Calculated properties

LuLiSTe (R-3m) / PET-OMat-S (machine-learned potential) / formation energy: -1.49 eV/atom
monoclinic Ba₂Bi₂O₂TeS₂ (#12) / SevenNet-0 (machine-learned potential) / formation energy: -1.45 eV/atom
trigonal Sc₃C₂ (#164) / PBEsol / formation energy: -0.50 eV/atom
CuGe2O5 (Pmc21) / HSE06 / formation energy: -1.44 eV/atom
hexagonal PdAu₆Sn (#187) / r2SCAN / formation energy: -0.05 eV/atom
tetragonal La₂MgAg₄Al₃ (#115) / r2SCAN / formation energy: -0.34 eV/atom
Ba3Fe2O6 (I4/mmm) / r2SCAN+U / formation energy: -2.46 eV/atom
tetragonal Ti₃VPd₁₂ (#123) / r2SCAN / formation energy: -0.56 eV/atom
LiCrSe2 (R-3m) / PBEsol / formation energy: -0.79 eV/atom
tetragonal SrCa₂GaN (#123) / r2SCAN+rVV10 / formation energy: -0.67 eV/atom
hexagonal FrCmTe₂ (#194) / r2SCAN+rVV10 / formation energy: -1.54 eV/atom
orthorhombic In₂Au₄SbBi (#67) / rMS-RPBEl (remark: doubtful: it includes the strain energy of another functional's geometry) / formation energy: -0.10 eV/atom
monoclinic Cd₄AlPTe₄ (#4) / r2SCAN+rVV10 / formation energy: -0.53 eV/atom
MgNi2Ga (P4/mmm) / r2SCAN / formation energy: -0.29 eV/atom
Ba2YCu3O7 (Pmmm) / HSEsol / formation energy: -1.94 eV/atom; vs lab value: formation enthalpy -2660 kJ/mol (solution calorimetry)
monoclinic Zr₈Co₂Pt (#12) / r2SCAN / formation energy: -0.26 eV/atom